1. Ba(BF4)2 (barium tetrafluoroborate) (C2/m): r²SCAN thermal expansion at 300 K (a) 8.1 ppm/K, thermal expansion at 300 K (b) 10.2 ppm/K, thermal expansion at 300 K (c) 48.0 ppm/K
2. Ag2MgSnS4 (I-4): r²SCAN thermal expansion at 300 K (a) 9.2 ppm/K, thermal expansion at 300 K (b) 9.2 ppm/K, thermal expansion at 300 K (c) -1.2 ppm/K
3. CaBe2N2 (I4/mcm): r²SCAN thermal expansion at 300 K (a) 2.2 ppm/K, thermal expansion at 300 K (b) 2.2 ppm/K, thermal expansion at 300 K (c) 27.0 ppm/K
4. Ni3V2O8 (Cmce): r²SCAN+U thermal expansion at 300 K (a) 9.5 ppm/K, thermal expansion at 300 K (b) 5.5 ppm/K, thermal expansion at 300 K (c) 6.1 ppm/K [experiment: linear thermal expansion coefficient 8 10⁻⁶/K (295 K), linear thermal expansion coefficient 8.656 10⁻⁶/K (powder, along c, 299 to 873 K, high-temperature X-ray diffraction)]
5. FeB-type titanium monosilicide: r²SCAN thermal expansion at 300 K (a) 9.4 ppm/K, thermal expansion at 300 K (b) 7.6 ppm/K, thermal expansion at 300 K (c) 6.7 ppm/K [experiment: linear thermal expansion coefficient 8.82 10⁻⁶/K (orthorhombic), linear thermal expansion coefficient 8.8 10⁻⁶/K (293 to 643 K)]